Calculations on tetragonal AlCu4S5 in #82 with r²SCAN, for the best-conducting or the mean polarisation yield an energy of the lowest plasmon for the best-conducting or the mean polarisation of 2.10 eV.
With r²SCAN+rVV10, we obtain for orthorhombic C10H10Br2CdN2 in #58 an electrons per atom (filled shells, C 2p) of 2.9, a band centre from the valence band top (filled shells, C 2p) of -5.10 eV, an electrons per atom (filled shells, Br 4p) of 5.7 and a band centre from the valence band top (filled shells, Br 4p) of -1.06 eV.
Calculations on cubic Au7Ge in #225 with DFT-r2SCAN yield a reflectance (450 nm) of 53 %, a reflectance (550 nm) of 66 %, a reflectance (633 nm) of 79 % and a reflectance (650 nm) of 81 %.
With r²SCAN+SOC, we obtain for orthorhombic CdH2SeBr2 in #36 a valence spin splitting of 7 meV, a valence spin splitting coefficient α of 0.05 eV Å, a conduction spin splitting of 0.00 meV and a conduction spin splitting coefficient α of 0.07 eV Å.
With DFT-PBEsol, we obtain for trigonal Bi2Hg in #164 a density of 11.11 g/cm³, an energy above competing phases of 45 meV/atom and a states at Fermi level of 0.38 per eV per atom.
Calculations on tetragonal Zn7AgCa2 in #115 with DFT-r2SCAN yield an absorption of a small sphere in water (400 to 700 nm) of 27 μm²/μm³ and an absorption of a small sphere in water (700 to 1350 nm) of 2.6 μm²/μm³.
Calculations on Cd on As's site in GeAs2Se4 in R-3m with a hydrogen-like model (on r²SCAN+rVV10's band mass) (remark: a hydrogen-like estimate) yield a defect's acceptor level, above the valence-band top of 0.00 eV and a defect's deepest level, from the nearer band edge of 0.00 eV.
Calculations on β-BeO ((100) biaxial strain, ε = +2%) with HSE06+BSE yield a binding energy of the lowest direct exciton of 0.673 eV, an energy of the lowest bright exciton of 8.219 eV, an onset of strong absorption (10 per μm) of 8.062 eV, a reflectance at 589 nm of 7.548 %, a refractive index at 589 nm of 1.758 and a refractive index at 193 nm of 1.972. Experimentally, unstrained BeO (phase not stated) has a refractive index of 1.73 (single crystal, median index). Experimentally, unstrained BeO (wurtzite, P63mc) has an exciton binding energy of 175 meV, or 0.175 eV.
Calculations on Y4AlS3 in Cmmm with DFT (LDA) yield a density of states within about 0.4 eV of the Fermi level of 0.380 states/eV per atom.
With r²SCAN+U, we obtain for rhombohedral InF3 in #167 (NSP calculation) a volume of 14.8 Å³ per atom. As measured, InF3 (R-3c) has a volume of 15.19 Å³/atom (diffraction).
With DFT-r2SCAN, we obtain for rhombohedral LaRbSe2(11-20) in #166 (13.2 Å thin film) a surface ionization energy of 4.45 eV.
Calculations on monoclinic LuP3O9 in #9 with DFT-r2SCAN yield a mean electron effective mass of 0.54 electron masses.
Calculations on CrIr3 in P63/mmc with DFT-r2SCAN yield a site moments (Cr) of 1.94 μB and a site moments (Ir) of -0.31 μB.
With DFT-r2SCAN, we obtain for cubic ReEuBa2O6(100) in #225 (terminated by half a layer of Ba, with O beneath) an outer atoms move out from slab middle (Ba) of -0.48 Å.
Calculations on monoclinic V4Ba3O13 in #15 with DFT-PBE (remark: it relaxed far from the starting structure) yield a static dielectric constant of 11.2. Measurements on V4Ba3O13 (C2/c) find a static permittivity of 9.6 (polycrystal, microwave dielectric measurement).
Calculations on the (101) surface of ZnSiSb2 in I-42d with r²SCAN+rVV10 yield a surface energy of 0.71 J/m².
With r²SCAN+rVV10, we obtain for orthorhombic RuSb in #62 (NSP calculation) a calculated band gap of 0.00 eV. As measured, RuSb (Pnma) has a band gap of 0 eV (a metal, no gap).
Calculations on monoclinic Ag8Mg2Sb in #12 with DFT-r2SCAN yield an elastic constant (C44) of 37.8 GPa, an elastic constant (C55) of 12.9 GPa, an elastic constant (C66) of 42.4 GPa, an elastic constant (C15) of -11.6 GPa, an elastic constant (C25) of 5.4 GPa and an elastic constant (C35) of 6.4 GPa.
Calculations on Rb4Ce3VS8 in R-3m with r²SCAN+rVV10 yield a calculated band gap of 0.00 eV.
With DFT-r2SCAN, we obtain for monoclinic W2NdKO8 in #12 (T = 600 K) a lattice thermal conductivity (a) of 1.7 W/(m K), a lattice thermal conductivity (b) of 1.5 W/(m K) and a lattice thermal conductivity (c) of 1.7 W/(m K).
With DFT-r2SCAN, we obtain for tetragonal SnInMg2 in #123 a plasma frequency of 8.73 eV, a rms Fermi velocity of 13.6 ×10⁵ m/s, a resistivity times mean free path of 9.16 ×10⁻¹⁶ Ω m², a lowest plasma frequency of 8.07 eV, a highest plasma frequency of 9.04 eV and a resistivity times mean free path along best axis of 8.74 ×10⁻¹⁶ Ω m².
Calculations on monoclinic AuCuS4 in #13 (T = 600 K) with DFT-r2SCAN yield a median free path (heat carriers) of 41 nm, a median speed (heat carriers) of 2.2 km/s and a median lifetime (heat carriers) of 16 ps.
With DFT-HSE06, we obtain for C13H22N2O in P-1 a calculated least direct gap of 6.10 eV and a calculated band gap with spin-orbit coupling of 6.06 eV.
With vdW-DF-cx, we obtain for W substituting for Mo in MoPt2Si3 in Pmc21 (1 in 4) a density of states within about 0.4 eV of the Fermi level of 0.211 states/eV per atom.
With DFT-r2SCAN, we obtain for orthorhombic CuLaCaS3 in #62 a bulk over shear modulus of 1.98, a longitudinal sound speed of 5.14 km/s, a transverse sound speed of 2.83 km/s, a mean sound speed of 3.15 km/s, a Debye temperature of 339 K and a minimum lattice thermal conductivity of 0.78 W/(m K).
With DFT-HSE06, we obtain for Sc2In3AlN6 in P3m1 a formation energy of -0.74 eV per atom.
Calculations on monoclinic Ga2K2Se3 in #12 with r²SCAN+rVV10 yield a hole mass (normal to the ab plane) of 0.33 m_e, a hole mass (along a) of 2.3 m_e and a hole mass (along b) of 2.5 m_e.
Calculations on the 193Ir Mössbauer spectrum of Mg2Ir5GaB2 in P4/mbm with DFT-r2SCAN yield a mean isomer shift against Ir metal of -0.51 mm/s.
Calculations on Hf3BC2 in R-3m with DFT-r2SCAN yield a formation energy of -0.97 eV per atom.
Calculations on trigonal Zn3Cu2CaO6 in #157 with MACE-MPA-0 (machine-learned potential) yield a lowest optical phonon at the zone centre (negative if imaginary) of 74.40 cm⁻¹.
With DFT-HSE06, we obtain for S on O's site in amorphous HfO2 (mean over sites) (remark: this method missed its lab check; a learned potential made the glass; only 2 of 6 sites gave a value) a vertical level above valence band (charge +2 to +1) of 5.22 eV and a vertical level below conduction band (charge +2 to +1) of 0.35 eV.
Calculations on Cs2HgF4 in I4/mmm with DFT-r2SCAN yield a static dielectric constant of 10.4.